Computed values

Within r2SCAN, orthorhombic Ir3Zn5 in Cmmm is found to have a volume of 13.7 A^3/atom.
monoclinic HoHP4O12 in P21/c was studied in r2SCAN, where its volume equals 12.7 A^3/atom. When it is measured, the volume is 12.64 Å³/atom (296 K, diffraction).
trigonal V2Fe4Al3 in P-3m1 was studied in r2SCAN, where its heat of formation equals -0.24 eV per atom.
The (10-1) surface of monoclinic Zr5TiN6 in C2/m was studied in r2SCAN, where its electron work function equals 2.21 eV.
Within r2SCAN, the (010) surface of monoclinic TiTa2O6 in C2/m is found to have an electron work function of 3.68 eV.
Within PBEsol, monoclinic ordered Tl8Al0.5Ga0.5 in C2/m is found to have a computed bandgap of 0.00 eV.
Within r2SCAN, the (001) surface of monoclinic Sr2Ag2Sn in C2/c (top layer half a layer of Sn, then Sr) is found to have a surface energy per unit area of 0.84 J/m².
Within r2SCAN+rVV10, monoclinic Ag2TeSeS2 in Cc is found to have a mean on-site force constant Φii of Ag of 44 N/m, a mean on-site force constant Φii of Te of 172 N/m, a mean on-site force constant Φii of Se of 99 N/m and a mean on-site force constant Φii of S of 102 N/m.
rhombohedral BiSbO3 in R-3 was studied in r2SCAN+rVV10, where its electron effective mass for density of states calculations equals 1.9 m_0, its effective density of states for electrons at T = 300 K equals 6.8e+19 cm^-3, its energy separation to the next conduction band equals 0.25 eV, its hole effective mass equals 1.3 m_0, its m*_DOS,h equals 1.3 m_0 and its effective density of states at the valence band edge at 300 K equals 3.9e+19 cm^-3.
Within r2SCAN, cubic Rb2PdH6 in Fm-3m is found to have a volume of 17.2 A^3/atom.
monoclinic CuNbO3 in P21/c (+2% isotropic strain within the (001) plane) was studied in LDA, where its volume equals 10.8 A^3/atom. When unstrained CuNbO3 (C2/m) is measured, the volume is 13.54 Å³/atom (diffraction).
trirutile zinc antimonate (T/K = 600) was studied in r2SCAN, where its frequency ω at which the normalized cumulative κL of 100 nm grains reaches 50% equals 100 1/cm and its frequency ω at which the normalized cumulative κL of 100 nm grains reaches 90% equals 237 1/cm.
spinel cadmium indate in Fd-3m (+2.4% biaxial strain parallel to (111), zero out-of-plane strain) was studied in MACE-MPA-0 (machine-learned potential) (remark: without LO-TO splitting), where its highest phonon wavenumber at q = 0 (without LO–TO splitting) equals 532 1/cm.
Within r2SCAN+U, NiGa2TeO6 in C2/c is found to have an rms atomic displacement of nickel per Cartesian direction at 0 K of 0.040 Å, an rms atomic displacement of gallium per Cartesian direction at 0 K of 0.037 Å, an rms atomic displacement of tellurium per Cartesian direction at 0 K of 0.032 Å and an rms atomic displacement of oxygen per Cartesian direction at 0 K of 0.056 Å.
Within HSE06+SOC, holes in ThO2 in Fm-3m is found to have a thermopower at 300 K for a doping level of 1e+18 cm⁻³ of 752 μV K⁻¹, a thermopower at 300 K for a doping level of 1e+19 cm⁻³ of 554 μV K⁻¹, a thermopower at 300 K for a doping level of 1e+20 cm⁻³ of 357 μV K⁻¹ and a thermopower at 300 K for a doping level of 1e+21 cm⁻³ of 174 μV K⁻¹.
Within r2SCAN+SOC, CB electrons in hexagonal BaZnOTe in P63mc is found to have a thermopower at 900 K for a doping level of 1e+18 cm⁻³ of -570 μV K⁻¹, a thermopower at 900 K for a doping level of 1e+19 cm⁻³ of -376 μV K⁻¹, a thermopower at 900 K for a doping level of 1e+20 cm⁻³ of -208 μV K⁻¹ and a thermopower at 900 K for a doping level of 1e+21 cm⁻³ of -103 μV K⁻¹.